Calculated properties

formula	symmetry	system	method	remark	result	measured
plattnerite (PbO2)	-	-	DFT-r2SCAN	-	shear modulus 49 GPa	-
Li2(BF4)F	I41/amd	-	DFT-r2SCAN	-	volume 9.9 Å³ per atom	-
Au3YSi2	C2/m, monoclinic	-	DFT-r2SCAN	-	permittivity at 633 nm (ε1) -1.6; permittivity at 633 nm (ε2) 19	-
MnAs2O4	P4_2/mbc, tetragonal	at a temperature of 300 K	r²SCAN+U	-	median speed (heat carriers along the worst direction) 1.8 km/s; median lifetime (heat carriers along the worst direction) 11 ps	-
BaSr7	P-6m2	-	DFT-r2SCAN	-	calculated band gap 0.00 eV	-
RhAs2	P2_1/c, monoclinic	mobile electrons	r²SCAN + spin-orbit coupling	The undoped crystal's own electrons and holes change the coefficient by 10 μV/K or more up to 10¹⁹ per cm³ at 600 K and up to 10²⁰ at 900 K, and the second set's often at heavier doping and lower temperature too. Those values, of which some even have their sign reversed, hang on the gap, and on giving electrons and holes the same relaxation time. r2SCAN usually makes a gap too narrow. HSE06 gives these bands a gap of 0.68 eV	highest power factor over relaxation time (300 K) 41 ×10¹⁰ W/(m K² s); highest power factor over relaxation time (600 K) 87 ×10¹⁰ W/(m K² s); highest power factor over relaxation time (900 K) 110 ×10¹⁰ W/(m K² s)	-
PtRh3Ca2	R-3m, rhombohedral	-	DFT-r2SCAN	-	elastic constant (C11) 226 GPa; elastic constant (C12) 106 GPa; elastic constant (C13) 90.7 GPa; elastic constant (C33) 247 GPa; elastic constant (C44) 65.2 GPa; elastic constant (C14) 14.5 GPa	-
Pt4Ce3Ge2Si2	Immm, orthorhombic	-	MS-B86bl	doubtful: it includes the strain energy of another functional's geometry	formation energy -1.07 eV per atom	-
IrMgNaH6	P-43m, cubic	-	DFT-HSE06	-	calculated band gap 4.83 eV	-
Ir3FeNb4	I4/mmm, tetragonal	-	DFT-PBEsol	-	bulk modulus 266 GPa	-
Pd5SiBi	P4/mmm, tetragonal	-	DFT-r2SCAN	-	states at Fermi level with spin-orbit coupling 0.40 per eV per atom	-
B19 AuTi	Pmma, orthorhombic	under 2.5 GPa pressure	DFT-PBEsol	-	lattice constant a 4.570 Å; lattice constant b 2.862 Å; lattice constant c 4.889 Å; density 12.72 g/cm³; mean distance to the nearest neighbour 2.777 Å; shortest distance from Ti to its first shell of neighbours 2.777 Å	AuTi (Pmma): a = 4.6, b = 2.93, c = 4.85 Å (powder, X-ray diffraction, on the paper's own axes)